Computed values

Calculations on monoclinic ScOF with HSE06 hybrid DFT yield a calculated lowest direct bandgap of 6.53 eV.

With HSE06 hybrid DFT, we obtain for orthorhombic La2NIBr2 (space group Ima2) a calculated lowest direct bandgap of 3.98 eV.

With HSE06 hybrid DFT, we obtain for AuI2Br (space group I4/mcm) a calculated lowest direct bandgap of 1.09 eV.

With r2SCAN meta-GGA, we obtain for monoclinic BaTaNbO6 (space group Pc) a calculated lowest direct bandgap of 3.78 eV.

With HSE06 hybrid DFT, we obtain for Ba3Th3Sb2As4 (space group P-3m1) a calculated lowest direct bandgap of 0.63 eV.

With HSE06 hybrid DFT, we obtain for tetragonal Ag2MgF4 (space group I4/mmm) a calculated lowest direct bandgap of 3.76 eV.

Calculations on CsTlWO4 (space group Cm) with HSEsol yield a calculated lowest direct bandgap of 4.80 eV, a calculated band gap with SOC of 4.48 eV, a volumetric mass density of 6.43 g/cc and an E_hull (compound itself excluded from the hull) of -5 meV/atom.

Measurements on BaTeO3 (P21/m) find a smallest direct gap of 3.8 eV (powder, diffuse reflectance). Calculations on rhombohedral BaTeO3 (space group R3m) with HSE06 hybrid DFT yield a calculated lowest direct bandgap of 2.85 eV.

With GGA-PBEsol, we obtain for orthorhombic Pr2MgO4 (space group Cmce) (remark: 4f levels left out) a calculated lowest direct bandgap of 3.28 eV.

Calculations on tetragonal RbNa2BaH5 (space group P4/mmm) with r2SCAN meta-GGA yield a calculated lowest direct bandgap of 2.61 eV.

With HSE06 hybrid DFT, we obtain for trigonal CsAu3Se2 (space group P-3m1) a calculated lowest direct bandgap of 2.65 eV and a calculated band gap with SOC of 2.29 eV.

Calculations on RbCu2Br3 (space group Cmcm) with HSE06 hybrid DFT yield a calculated lowest direct bandgap of 3.40 eV.

With HSE06 hybrid DFT, we obtain for orthorhombic TmPS (space group Pnma) (remark: 4f levels left out) a calculated lowest direct bandgap of 0.55 eV.

Calculations on rhombohedral Cu2SnBr6 (space group R-3) with HSE06 hybrid DFT yield a calculated lowest direct bandgap of 1.17 eV.

With HSE06 hybrid DFT, we obtain for TlF-I a calculated lowest direct bandgap of 3.72 eV.

Calculations on inverse spinel MgGa2O4 (space group Imma) with HSE06 hybrid DFT yield a calculated lowest direct bandgap of 4.55 eV.

With HSE06 hybrid DFT, we obtain for monoclinic LiPO3 (space group C2/c) a calculated lowest direct bandgap of 8.19 eV.

Calculations on orthorhombic LiAu3S2 (space group Cccm) with HSE06 hybrid DFT yield a calculated lowest direct bandgap of 2.91 eV.

Calculations on rhombohedral NaHoO2 (space group R-3m) with HSE06 hybrid DFT (remark: 4f levels left out) yield a calculated lowest direct bandgap of 6.03 eV.

Measurements on BiSBr (Pnma) find a smallest direct gap of 2.03 eV (film, photothermal deflection spectroscopy). With HSE06 hybrid DFT, we obtain for demicheleite-(Br) (BiSBr) (space group Pnma) a calculated lowest direct bandgap of 2.82 eV.

With HSE06 hybrid DFT, we obtain for tetragonal Li7VN4 (space group I-42m) a calculated lowest direct bandgap of 4.16 eV.

With HSE06 hybrid DFT, we obtain for rhombohedral K2Cd3Br8 (space group R-3m) a calculated lowest direct bandgap of 4.19 eV.

Calculations on YAgCr2O8 (space group I-4) with HSE06 hybrid DFT yield a calculated lowest direct bandgap of 2.67 eV.

With HSE06 hybrid DFT, we obtain for orthorhombic BaH2 (space group Pnma) a calculated lowest direct bandgap of 4.42 eV.

Calculations on tetragonal KInS2 (space group P41212) with HSE06 hybrid DFT yield a calculated lowest direct bandgap of 3.06 eV.

With r2SCAN+rVV10, we obtain for orthorhombic AlCl2F (space group Immm) a calculated lowest direct bandgap of 6.12 eV.

With HSE06 hybrid DFT, we obtain for rhombohedral LiAlS2 (space group R-3m) a calculated lowest direct bandgap of 4.06 eV.

Calculations on PrOI (space group P4/nmm) with HSE06 hybrid DFT (remark: 4f levels left out) yield a calculated lowest direct bandgap of 4.79 eV.

Calculations on tetragonal CrWO4 (space group I41md) with r2SCAN+U yield a calculated lowest direct bandgap of 1.50 eV.

With HSE06 hybrid DFT, we obtain for monoclinic CsTlY2Te4 (space group P2/m) a calculated lowest direct bandgap of 1.81 eV.

With HSE06 hybrid DFT, we obtain for trigonal K3AlV2O8 (space group P-3m1) a calculated lowest direct bandgap of 4.95 eV.

With HSE06 hybrid DFT, we obtain for orthorhombic RbAs (space group P212121) a calculated lowest direct bandgap of 1.25 eV.